## LiMnO4 (Cmcm, Z = 4, diffraction)
Experimental results
volume of the conventional unit cell: 294.5 Å³, or 12.27 Å³ per atom

## KNaTe (Pnma, Z = 4, diffraction)
Experimental results
volume of the conventional unit cell: 405.3 Å³, or 33.78 Å³ per atom

## LaFeGe3 (I4mm, Z = 2, 295 K, diffraction)
Experimental results
volume of the conventional unit cell: 190.1 Å³, or 19.01 Å³ per atom

## HoHg3 (Ni3Sn type, P63/mmc, Z = 2)
Experimental results
volume of the conventional unit cell: 179.7 Å³, or 22.46 Å³ per atom

## Zr2Al (I4/mcm, Z = 4, powder, X-ray diffraction)
Experimental results
volume of the conventional unit cell: 258.4 Å³, or 21.54 Å³ per atom

## Ag3AuTe2 (petzite, cubic, I4132, Z = 8)
Experimental results
volume of the conventional unit cell: 1118 Å³, or 23.30 Å³ per atom

## Lu3Ge13Rh4 (Pm-3n, 40 atoms per cell, diffraction)
Experimental results
volume of the conventional unit cell: 700.7 Å³, or 17.52 Å³ per atom

## CsTa6PbCl18 (P-31c, 52 atoms per cell, diffraction)
Experimental results
volume of the conventional unit cell: 1283 Å³, or 24.67 Å³ per atom

## InPbRh3S2 (hexagonal, R-3m, hexagonal axes, Z = 3)
Experimental results
volume of the conventional unit cell: 374.5 Å³, or 17.83 Å³ per atom

## NiO (rock salt, Fm-3m, Z = 4)
Experimental results
volume of the conventional unit cell: 72.51 Å³, or 9.06 Å³ per atom

## CoP3 (Im-3, 32 atoms per cell, diffraction)
Experimental results
volume of the conventional unit cell: 458.5 Å³, or 14.33 Å³ per atom

## BaGeF6 (BaSiF6 type, R-3m, hexagonal axes, Z = 3)
Experimental results
volume of the conventional unit cell: 328.1 Å³, or 13.67 Å³ per atom

## FeSe (P4/nmm, Z = 2, 293 K, diffraction)
Experimental results
volume of the conventional unit cell: 78.7 Å³, or 19.68 Å³ per atom

## Sc2FeB2Ir5 (P4/mbm, Z = 2, diffraction)
Experimental results
volume of the conventional unit cell: 266 Å³, or 13.30 Å³ per atom

## Ti (hcp, P63/mmc, 2 atoms per cell, 298 K, average of several determinations)
Experimental results
volume of the conventional unit cell: 35.31 Å³, or 17.65 Å³ per atom

## C8H6Cl2CuN2 (C2/m, Z = 4, 113 K, diffraction)
Experimental results
volume of the conventional unit cell: 844.1 Å³, or 11.11 Å³ per atom